Compound & Space group & System & Method & Remark & Result & measured \\
\hline
Gd3TiO & #115 & at the lattice parameters of Gd3ZrO & PBEsol & doubtful & elastic constant C33 110.8 GPa; elastic constant C44 47.47 GPa; largest spin moment on one atom 6.944 μB; Poisson's ratio (Hill average) 0.255; longitudinal speed of sound in a polycrystal 3.833 km/s; transverse speed of sound in a polycrystal 2.198 km/s & - \\
IrPtNi2Si2 & #99 & - & PBEsol & - & elastic constant C33 414.1 GPa; elastic constant C44 79.86 GPa; Poisson's ratio (Hill average) 0.358; longitudinal speed of sound in a polycrystal 5.314 km/s; transverse speed of sound in a polycrystal 2.502 km/s; elastic Debye temperature 363.0 K & - \\
NaMgF3 & Pnma & - & r2SCAN+rVV10 & - & elastic constant C33 130 GPa; elastic constant C44 42.1 GPa; elastic constant C66 49.7 GPa & - \\
Mo & - & - & HSEsol & - & elastic constant C33 564 GPa; elastic constant C44 122 GPa; elastic constant C66 122 GPa & C44 110 GPa (single crystal, 293 K, ultrasonic) \\
Nb3Mn5Co3Ga & #156 & - & PBEsol & - & elastic constant C33 391.8 GPa; elastic constant C44 80.95 GPa; Poisson's ratio (Hill average) 0.334; longitudinal speed of sound in a polycrystal 6.513 km/s; transverse speed of sound in a polycrystal 3.252 km/s; elastic Debye temperature 471.2 K & - \\
ZrB12 & Fm-3m & - & LAK & - & elastic constant C33 465 GPa; elastic constant C44 276 GPa; elastic constant C66 276 GPa & C44 265 GPa (low-temperature measurement) \\
CsCl-type TlCl & - & - & HSE06 & - & elastic constant C33 41.8 GPa; elastic constant C44 5.9 GPa; elastic constant C66 5.9 GPa & C44 7.69 GPa (single crystal) \\
half-Heusler TiCoSb & - & - & MS2 & - & elastic constant C33 291 GPa; elastic constant C44 76.4 GPa; elastic constant C66 76.4 GPa & - \\